DFT results

We ran r²SCAN+rVV10 on Na2Li3TlI6 in C2/m and found that its volume is 31.3 Å³/atom.

We ran r²SCAN+SOC on PtPd2Au in P4/mmm (+1% biaxial strain in the (001) plane) and found that its volume is 15.6 Å³/atom.

We ran optB88-vdW on KB6 in Pm-3m and found that its volume is 10.7 Å³/atom.

We ran r2SCAN on ZrCu2Sn in P63/mmc and found that its volume is 16.9 Å³/atom.

When Sn2Pb3Se2Te3 in R3m is calculated with revPBE0, the volume is 32.1 Å³/atom.

We ran LDA on ZnSiAs2 in R3m and found that its volume is 21.3 Å³/atom.

In experiments on Nb3Sn (Pm-3n), the volume is 18.33 Å³/atom (diffraction). We ran PBEsol on A15 Nb3Sn and found that its volume is 18.2 Å³/atom.

We ran r²SCAN+U+rVV10 on MnSnVO6 in P21/c and found that its volume is 10.6 Å³/atom.

When Ca2CuZn2P3 (P63/mmc) is measured, the volume is 19.04 Å³/atom (diffraction). When Ca2CuZn2P3 in P63/mmc is calculated with r2SCAN, the volume is 18.7 Å³/atom.

As measured, IrSi3 (P63mc) has a volume of 13.57 Å³/atom (diffraction). We ran PBE on IrSi3 in P63mc and found that its volume is 15.9 Å³/atom.

When BaRuO3 (R-3m) is measured, the volume is 13.78 Å³/atom (diffraction). When nine-layer rhombohedral BaRuO3 is calculated with r²SCANh, the volume is 13.7 Å³/atom.

When Ta4W2Ru3 in P-3m1 is calculated with MS0, the volume is 15.8 Å³/atom.

When Cu2SnO2 in C2/c is calculated with HISS, the volume is 14.1 Å³/atom.

When Y2MnAl3 in R-3m is calculated with r2SCAN, the volume is 20.1 Å³/atom.

When Hf2Ag2ZnF14 in C2/m (at 5 GPa) is calculated with MACE-MPA-0 (machine-learned potential), the volume is 13.7 Å³/atom.

When Mg2CuGaS4 in I-42m is calculated with PBEsol, the volume is 20.3 Å³/atom.

Measurements on MgSO4 (Cmcm) find a volume of 10.96 Å³/atom (4 K, diffraction). We ran LDA on MgSO4 in Cmcm and found that its volume is 10.5 Å³/atom.

We ran r²SCAN+rVV10 on Ba2TeSe5 in Cm and found that its volume is 30.8 Å³/atom.

When Sn3Ge2Si3 in P3m1 (at 3 GPa) is calculated with r2SCAN, the volume is 24.8 Å³/atom.

When Ac2NiOsO8 in P-1 is calculated with r²SCAN+U, the volume is 14.0 Å³/atom.

We ran r2SCAN on Ca3Au2In9 in Immm and found that its volume is 24.8 Å³/atom.

When Y2O3 (Ia-3) is measured, the volume is 14.87 Å³/atom (diffraction). When A-type Y2O3 is calculated with BLYP, the volume is 14.3 Å³/atom.

When In2S in Fmm2 is calculated with PBEsol, the volume is 24.3 Å³/atom.

We ran r2SCAN on La3Ni4Ga4 in I-43m and found that its volume is 18.9 Å³/atom.

We ran r2SCAN on La2W3O12 in C2/c and found that its volume is 15.2 Å³/atom.

Measurements on NaMoP2O7 (P21/c) find a volume of 12.38 Å³/atom (diffraction). When NaMoP2O7 in P21/c is calculated with r²SCAN+U, the volume is 12.5 Å³/atom.

When MnGa in R-3m is calculated with r2SCAN, the volume is 14.6 Å³/atom.

When La6Sb3AsSe2 in C2/m is calculated with r²SCAN+rVV10, the volume is 31.6 Å³/atom.

We ran r2SCAN on Ti2MoGa2 in P4/mbm and found that its volume is 15.7 Å³/atom.

We ran PET-OMat-S (machine-learned potential) on Ti3Zn in I4/mmm and found that its volume is 16.2 Å³/atom.

In experiments on unstrained Sr3Cr2O8 (R-3m), the volume is 13.89 Å³/atom (diffraction). When Sr3Cr2O8 in R-3m (+1.5% uniaxial strain along [0001]) is calculated with MACE-MPA-0 (machine-learned potential), the volume is 14.6 Å³/atom.

When WS3 in P-421m is calculated with PET-OMAD-S (machine-learned potential), the volume is 25.0 Å³/atom.